Formula & Space group & Case & Theory & Remark & Result & experiment \\
\hline
ScZrMnNi3 & R3m & - & r2SCAN+SOC & - & magnetocrystalline anisotropy K -0.56 MJ/m³; magneto-crystalline anisotropy energy E_MCA -0.30 meV per magnetic atom; spin magnetization μ₀M 0.42 T & - \\
Ca4BiS2Br & I4/mmm & - & r2SCAN meta-GGA & - & directional harmonic mean hole mass ⟨1/m_h*⟩⁻¹ 0.426 m0; frequency of the highest optical mode at Γ in the computed cell 242.3 cm^-1 & - \\
lithium hexafluorohafnate (Li2HfF6) & P-31m & small electron polaron & r2SCAN meta-GGA & - & self-trapping energy 1.51 eV; level position below the CBM 3.20 eV; lattice distortion energy 1.69 eV; migration barrier 0.50 eV & - \\
HfCrAl6 & P4/mmm & - & r2SCAN meta-GGA & - & L* value 80; a* (CIELAB colour) -1; color parameter b* 2; CIELAB chroma C* 2 & - \\
ordered GeTe0.8Se0.2 & I4/mmm & - & HSE06+SOC & - & 300 K intrinsic carrier concentration 2.5e+16 cm^-3; 600 K intrinsic carrier concentration 1.8e+18 cm^-3; 900 K intrinsic carrier concentration 1.3e+19 cm^-3 & - \\
LiVSe3 & Cm & - & PET-MAD-S 1.6 (machine-learned potential) & - & average volume per atom 25.9 Å^3/atom & - \\
Ba3CrS5 & P63/mcm & - & r2SCAN meta-GGA & - & maximum atomic magnetic moment μ_max 2.72 Bohr magnetons; J_s 0.00 T; absolute spin polarisation at the Fermi level 0.00 %; energetic preference for ferromagnetism over the lowest-lying alternative ordering -35 meV per magnetic atom & Ba3CrS5 (hexagonal, dimerized face-sharing CrS6 chains, P-62c): ordered moment 1.03 μB (for Cr, 4 K, neutron powder diffraction) \\
Sn3S4 & R-3m & - & r2SCAN+rVV10 & - & ratio of absorption cross-section to particle volume for a small sphere suspended in water at wavelengths of 400 to 700 nm 6.3 μm²/μm³; ratio of absorption cross-section to particle volume for a small sphere suspended in water at wavelengths of 700 to 1350 nm 14 μm²/μm³ & - \\
Ag2SnGeS4 & Pmn21 & N incorporated on the S sublattice, Wyckoff 2a (0, 0.66, 0.61), at the chemical potential limit that most favors the defect & r2SCAN with HSE06 band edges & - & defect formation energy ΔH_D,q (q = +2, E_F = E_V) 3.55 eV; defect formation energy ΔH_D,q (q = +1, E_F = E_V) 3.22 eV; defect formation energy ΔH_D,q (q = 0, E_F = E_V) 2.99 eV; defect formation energy ΔH_D,q (q = -1, E_F = E_V) 3.34 eV & - \\
Cs2GaF5 & P4/mmm & - & r2SCAN+SOC & - & valence-band spin splitting 0.00 meV; k-linear spin-splitting coefficient of the valence band 0.00 eV Å; conduction-electron spin splitting 0.00 meV; CB spin-splitting coefficient α 0.00 eV Å & - \\
Rh5Ir6Zn & Immm & - & r2SCAN meta-GGA & - & ⟨V_Bader⟩(Rh) 13.1 Å3; ⟨V_Bader⟩(Ir) 15.3 Å3; ⟨V_Bader⟩(Zn) 9.7 Å3 & - \\
Ra2H3Cl & P-3m1 & - & HSE06 hybrid DFT & - & theoretical minimum direct energy gap 3.58 eV; theoretical band gap with SOC 3.35 eV; theoretical direct band gap with SOC 3.57 eV & - \\
V3Fe & Fm-3m & - & r2SCAN meta-GGA & - & real relative permittivity (n² − k²) at 633 nm 0.77; ε″(633 nm) 34 & - \\
LaInMo2O8 & P-3m1 & - & r2SCAN+SOC & - & valence-band spin splitting 0.00 meV; k-linear spin-splitting coefficient of the valence band 0.00 eV Å; conduction-electron spin splitting 0.00 meV; CB spin-splitting coefficient α 0.00 eV Å & - \\
alpha-gallium orthoarsenate & - & - & DFT-LDA & - & elastic constant C33 102 GPa; elastic constant C44 24.3 GPa; elastic constant C66 13.3 GPa & C33 103.5 GPa (single crystal, Brillouin spectroscopy), C44 30.7 GPa (single crystal, Brillouin spectroscopy), C66 19.2 GPa (experiment quoted from Cambon et al.) \\
KAg2PS4 & I-42m & n-type carriers & r2SCAN+SOC & - & thermopower at 900 K for a doping level of 1e+18 cm⁻³ -475 uV/K; thermopower at 900 K for a doping level of 1e+19 cm⁻³ -282 uV/K; thermopower at 900 K for a doping level of 1e+20 cm⁻³ -126 uV/K & - \\
Tl3SbS3 & R3m & S vacancy & r2SCAN+rVV10 with HSE06 band edges & further charges may be stable & N_unpaired (q = +2) 0.00; N_unpaired (q = +1) 1; N_unpaired (q = 0) 0.00 & - \\
AgF & Pm-3m & holes & r2SCAN+SOC & The undoped crystal's own electrons and holes change the coefficient by 10 μV/K or more up to 10²¹ per cm³ at 300 K, up to 10²¹ at 600 K and up to 10²¹ at 900 K, and the second set's often at heavier doping and lower temperature too. Those values, of which some even have their sign reversed, hang on the overlap, and on giving electrons and holes the same relaxation time. r2SCAN can close a real gap. HSE06 gives these bands a gap of 1.18 eV & thermopower at 600 K for a doping level of 1e+18 cm⁻³ -33 uV/K; thermopower at 600 K for a doping level of 1e+19 cm⁻³ -31 uV/K; thermopower at 600 K for a doping level of 1e+20 cm⁻³ -2 uV/K; thermopower at 600 K for a doping level of 1e+21 cm⁻³ 157 uV/K & - \\
Co3Cu3Sn2 & Pmmm & under uniaxial strain of +2% in the [010] direction & BLYP & - & electronic density of states near the Fermi level (within about 0.2 eV) 0.967 states/eV per atom; spin polarisation of the electronic states near the Fermi level -45.34 %; largest atomic spin magnetic moment 0.824 Bohr magnetons & - \\
TiPt2S3Se3 & P3m1 & +1.6% biaxial strain in the (0001) plane, other dimensions held & HSE06+D3 & - & theoretical band gap E_g 0.81 eV & - \\
V2GaC & P63/mmc & -1.5% biaxial strain in the (0001) plane & HSE06 hybrid DFT & - & wavenumber of the lowest-lying optical phonon at the Brillouin zone centre (negative if imaginary) 101.6 cm^-1 & - \\
rhombohedral MoS2(0001)/orthorhombic MgSiN2(010) interface & - & - & r2SCAN+rVV10 & - & work per unit area to separate the interface into two free surfaces 0.376 J/m²; shortest interatomic distance across the interface 2.85 Å; interface dipole (ID) -0.00813 eV & - \\
Ti2Mo2Ru & I4/mmm & - & HSE06 hybrid DFT & doubtful: it includes the strain energy of another functional's geometry & E_form -0.51 eV per atom & - \\
KMgRhF6 & Imma & - & r2SCAN meta-GGA & - & E_form -2.78 eV per atom & - \\